CaCr2O4 (Pnma, Z = 4, diffraction) by measurement -> cell volume 286.4 Å³, or 10.23 Å³ per atom